First-principles data

- Sc2HfSb3 (#139): r²SCAN+rVV10 bare Drude plasma energy 3.98 eV, energy of the lowest-lying plasmon 16.47 eV, solar absorptance of an opaque sample 55 %, luminous transmittance of a 10 nm thick film 30 %, width of the hyperbolic region 0.00 eV, mean imaginary dielectric constant ε₂ due to interband transitions at wavelengths of 800 to 2500 nm 11
- AuZn8Ga2 (#12): r2SCAN meta-GGA bare Drude plasma energy 6.20 eV, minimum principal-axis bare plasma energy ħω_p,min 4.82 eV, energy of the lowest-lying plasmon 12.11 eV, plasmonic figure of merit −ε′/ε″ at 633 nm 0.76, solar absorptance of an opaque sample 21 %, luminous transmittance of a 10 nm thick film 11 %
- La4Ni2Cu5 (#10): r2SCAN meta-GGA bare Drude plasma energy 3.30 eV, minimum principal-axis bare plasma energy ħω_p,min 3.03 eV, energy of the lowest-lying plasmon 9.71 eV, plasmonic figure of merit −ε′/ε″ at 633 nm 0.26, solar absorptance of an opaque sample 39 %, luminous transmittance of a 10 nm thick film 27 %
- Ca2RhPdN (#123): r2SCAN meta-GGA bare Drude plasma energy 4.40 eV, minimum principal-axis bare plasma energy ħω_p,min 2.75 eV, energy of the lowest-lying plasmon 8.89 eV, plasmonic figure of merit −ε′/ε″ at 633 nm 0.67, solar absorptance of an opaque sample 38 %, luminous transmittance of a 10 nm thick film 40 %
- CaYMgAg (P4mm): r2SCAN meta-GGA bare Drude plasma energy 3.83 eV, minimum principal-axis bare plasma energy ħω_p,min 3.26 eV, energy of the lowest-lying plasmon 10.62 eV, plasmonic figure of merit −ε′/ε″ at 633 nm 0.51, solar absorptance of an opaque sample 37 %, luminous transmittance of a 10 nm thick film 44 %
- VMoCoPt (#47): r2SCAN meta-GGA bare Drude plasma energy 5.16 eV, minimum principal-axis bare plasma energy ħω_p,min 4.63 eV, energy of the lowest-lying plasmon 12.96 eV, plasmonic figure of merit −ε′/ε″ at 633 nm 0.04, solar absorptance of an opaque sample 34 %, luminous transmittance of a 10 nm thick film 12 %
- ZrB12 (#225): r2SCAN meta-GGA bare Drude plasma energy 6.63 eV, energy of the lowest-lying plasmon 1.97 eV, extent of the optically clear region above the plasmon energy 0.00 eV, plasmonic figure of merit −ε′/ε″ at 633 nm 0.09, solar absorptance of an opaque sample 42 %, luminous transmittance of a 10 nm thick film 61 % [experiment: plasma energy = 5.5 eV (at 25 K, by infrared reflectivity and ellipsometry, on a single crystal)]
- LaAuZn2 (#216): r2SCAN meta-GGA bare Drude plasma energy 4.22 eV, energy of the lowest-lying plasmon 12.88 eV, plasmonic figure of merit −ε′/ε″ at 633 nm 1.1, solar absorptance of an opaque sample 32 %, luminous transmittance of a 10 nm thick film 38 %, mean imaginary dielectric constant ε₂ due to interband transitions at wavelengths of 800 to 2500 nm 57
- YMg2Zn10 (#69): r2SCAN meta-GGA bare Drude plasma energy 5.26 eV, minimum principal-axis bare plasma energy ħω_p,min 4.52 eV, energy of the lowest-lying plasmon 12.26 eV, plasmonic figure of merit −ε′/ε″ at 633 nm 0.41, solar absorptance of an opaque sample 29 %, luminous transmittance of a 10 nm thick film 12 %
- NbSnSb (Fmmm): r2SCAN meta-GGA bare Drude plasma energy 2.95 eV, minimum principal-axis bare plasma energy ħω_p,min 2.71 eV, energy of the lowest-lying plasmon 16.73 eV, solar absorptance of an opaque sample 48 %, luminous transmittance of a 10 nm thick film 18 %, width of the hyperbolic region 0.00 eV
- Mn2Pt2O7 (#227): r²SCAN+U bare Drude plasma energy 1.58 eV, solar absorptance of an opaque sample 74 %, luminous transmittance of a 10 nm thick film 74 %, mean imaginary dielectric constant ε₂ due to interband transitions at wavelengths of 800 to 2500 nm 10
- TiPd2Ag (#123): r2SCAN meta-GGA bare Drude plasma energy 4.01 eV, minimum principal-axis bare plasma energy ħω_p,min 3.96 eV, energy of the lowest-lying plasmon 9.13 eV, solar absorptance of an opaque sample 45 %, luminous transmittance of a 10 nm thick film 19 %, width of the hyperbolic region 0.00 eV
- Sr3Ir2Zn3 (#63): r2SCAN meta-GGA bare Drude plasma energy 2.73 eV, minimum principal-axis bare plasma energy ħω_p,min 2.06 eV, energy of the lowest-lying plasmon 6.42 eV, plasmonic figure of merit −ε′/ε″ at 633 nm 0.07, solar absorptance of an opaque sample 46 %, luminous transmittance of a 10 nm thick film 28 %
- Y3Au2 (#127): r2SCAN meta-GGA bare Drude plasma energy 2.17 eV, minimum principal-axis bare plasma energy ħω_p,min 1.94 eV, energy of the lowest-lying plasmon 3.29 eV, extent of the optically clear region above the plasmon energy 0.00 eV, plasmonic figure of merit −ε′/ε″ at 633 nm 0.71, solar absorptance of an opaque sample 37 %
- ZnGa4Al15 (#123): r2SCAN meta-GGA bare Drude plasma energy 11.02 eV, minimum principal-axis bare plasma energy ħω_p,min 10.68 eV, energy of the lowest-lying plasmon 15.30 eV, plasmonic figure of merit −ε′/ε″ at 633 nm 1.9, solar absorptance of an opaque sample 9 %, luminous transmittance of a 10 nm thick film 7 %
- Sr2Pt8P (#38): r2SCAN meta-GGA bare Drude plasma energy 3.59 eV, minimum principal-axis bare plasma energy ħω_p,min 2.65 eV, plasmonic figure of merit −ε′/ε″ at 633 nm 0.26, solar absorptance of an opaque sample 38 %, luminous transmittance of a 10 nm thick film 22 %, width of the hyperbolic region 0.00 eV